Simulation summary

[PBEsol] LaCo2NiCu2 (space group Cccm, orthorhombic): net moment = 0.36 μB per atom
[HSE06+D3] AgRuO(PO4) (space group C2/c, monoclinic): largest atomic moment = 0.89 μB, magnetisation = 0.00 T
[SevenNet-0 (machine-learned potential)] KGeO2H (space group Cmcm, orthorhombic): energy of formation = -1.01 eV per atom
[HSE06 + SOC] BaSrAs2 (space group P-62m, hexagonal), n-type conduction: Seebeck coefficient at 300 K (doping 1e+18 per cm³) = -417 μV/K, Seebeck coefficient at 300 K (doping 1e+19 per cm³) = -232 μV/K, Seebeck coefficient at 300 K (doping 1e+20 per cm³) = -116 μV/K, Seebeck coefficient at 300 K (doping 1e+21 per cm³) = -41 μV/K
[r2SCAN+rVV10 and PBEsol] KGdTe4 (space group P4/nbm, tetragonal): electronic permittivity = 12.1, ionic permittivity = 2.98, refractive index = 3.47, birefringence = 1.646, reflectance below the gap = 0.306, electronic polarisability = 38.1 Å³ per formula unit
[r2SCAN+rVV10 with HSE06 band edges] Sr2SnS4 (space group Ama2), N on S's site, site 4b at 0.25 0.07 0.81, in the growth that favours it most: formation energy with Fermi level in mid gap = 3.24 eV
[r2SCAN] MnCoGe (space group P-62m, hexagonal): interband ε2 (0.5 eV) = 49, interband ε2 (0.75 eV) = 41, interband ε2 (1 eV) = 26, interband ε2 (1.25 eV) = 19, interband ε2 (1.5 eV) = 19, interband ε2 (2 eV) = 25
[r2SCAN+U] PbCo3(P2O7)2 (space group P2_1/c, monoclinic) (remark: without LO-TO splitting): top optical phonon = 1203 cm⁻¹
[r2SCAN] HfMnPt6 (space group P4/mmm): states at the Fermi level per eV per atom of its element (Hf 5d) = 0.21, states at the Fermi level per eV per atom of its element (Mn 3d) = 0.21, states at the Fermi level per eV per atom of its element (Pt 5d) = 0.74
[PBEsol] PtNiZn3 (space group C2/c, monoclinic): bulk modulus = 166 GPa
[r2SCAN+rVV10] Ag2PbAuCl6 (space group P-1): mean Bader charge (Ag) = 0.60 e, mean Bader charge (Pb) = 1.33 e, mean Bader charge (Au) = 0.72 e, mean Bader charge (Cl) = -0.54 e
[r2SCAN] HfPt (space group Pnma, orthorhombic): states at Fermi level with spin-orbit coupling = 0.55 per eV per atom, cohesive energy with spin-orbit coupling = 6.79 eV/atom
[r2SCAN] Y2Sc5 (space group C2/m, monoclinic): largest spin moment within a sphere = 0.69 μB
[r2SCAN] La2Pt6Ge (space group C2/m, monoclinic): electrons per atom (filled shells, Ge 4s) = 1.3, band centre from the Fermi level (filled shells, Ge 4s) = -9.88 eV, electrons per atom (filled shells, Ge 4p) = 2.7, band centre from the Fermi level (filled shells, Ge 4p) = -4.45 eV
[r2SCAN + SOC] rock-salt SnSe (space group Fm-3m) (remark: The undoped crystal's own electrons and holes change the coefficient by 10 μV/K or more up to 10¹⁸ per cm³ at 300 K, up to 10¹⁹ at 600 K and up to 10²⁰ at 900 K, and the second set's often at heavier doping and lower temperature too. Those values, of which some even have their sign reversed, hang on the gap, and on giving electrons and holes the same relaxation time. r2SCAN usually makes a gap too narrow. HSE06 gives these bands a gap of 0.20 eV): undoped carriers of each sign (300 K) = 7.5e+17 per cm³, undoped carriers of each sign (600 K) = 1.2e+19 per cm³, undoped carriers of each sign (900 K) = 3.9e+19 per cm³
[r2SCAN] Zr5FeZn2 (space group Pbam): energy of formation = -0.11 eV per atom
[r2SCAN+rVV10] CaSnSe2F (space group P4/nmm, tetragonal), tin-119 Mössbauer spectra: isomer shift against CaSnO3 or SnO2 (Sn) = 2.48 mm/s, quadrupole splitting (Sn) = 1.13 mm/s, field gradient Vzz (Sn) = -13.6 ×10²¹ V/m², field gradient's asymmetry (Sn) = 0.00
[HSE06] chalcopyrite CuGaSe2 (110), CuGaSe2-terminated, with CuGaSe2 beneath, from the bulk band edges: surface ionization energy = 5.63 eV
[r2SCAN] Hf7ZrO16 (001) (space group P-1, triclinic), terminated by 2 O, with 2 Hf, 2 O, 2 O, 2 Hf, 2 O, 2 O and HfZr beneath, from the bulk band edges: surface electron affinity = 2.42 eV
[r2SCAN] AuZn (space group P2_13, cubic): volume = 15.9 Å³ per atom [experimental value: AuZn (Pm-3m): volume 16.23 Å³/atom (diffraction)]
[r2SCAN+rVV10] Lu3AgO6 (space group P-1, triclinic) (remark: doubtful): hole mass (harmonic mean over directions) = 1.476 m_e
[SevenNet-0 (machine-learned potential)] AuAlF6 (space group R-3, rhombohedral): energy of formation = -2.12 eV per atom
[r2SCAN+rVV10] NbP(101)/Au(111) interface: work of separation = 2.43 J/m², shortest distance across = 2.36 Å, contact potential = -0.868 eV
[MS2] rock-salt CoO (space group Fm-3m, cubic) (remark: in its own antiferromagnetic order): net moment = 0.00 μB per atom
[r2SCAN with HSE06 band edges] Al on GaSb(110) (remark: this method failed a lab check: a barrier's change between two contacts on one III–V crystal; this method failed a lab check: a barrier's change between two nitrides or other such compounds on Si or Ge): electron barrier = 0.402 eV, hole barrier = 0.136 eV [experimental value: Al on GaSb: Schottky barrier for electrons 0.6 eV (300 K, n-type, highest reported value)]
[r2SCAN+U] FeAsO2Cl (space group P21/m): bulk over shear modulus = 3.43, longitudinal sound speed = 4.71 km/s, transverse sound speed = 2.16 km/s, mean sound speed = 2.43 km/s, Debye temperature = 293 K, minimum lattice thermal conductivity = 0.82 W/(m K)
[r2SCAN] VSi2 (space group Pnma, orthorhombic): volume = 13.4 Å³ per atom [experimental value: VSi2 (P6422): volume 12.82 Å³/atom (diffraction)]
[r2SCAN+rVV10] Cs2Co2PtSe4 (space group Fmmm, orthorhombic): mean electron mass = 1.60 electron masses
[r2SCAN] Sc3Ni8Ir (space group R3m, rhombohedral): magnetisation = 0.20 T, spin polarisation at Fermi level = -55 %
[r2SCAN] MgCr2SnSe6 (space group R3): sizes of spin moments (with spin-orbit coupling, Cr) = 2.94 μB, net spin moment (with spin-orbit coupling) = 6.00 μB per formula unit
[HSE06] Ba2RuOsO6 (space group R-3m, rhombohedral): calculated least direct gap = 1.08 eV
[r2SCAN] Cd5ZnS4Te2 (space group Cm, monoclinic): volume = 27.4 Å³ per atom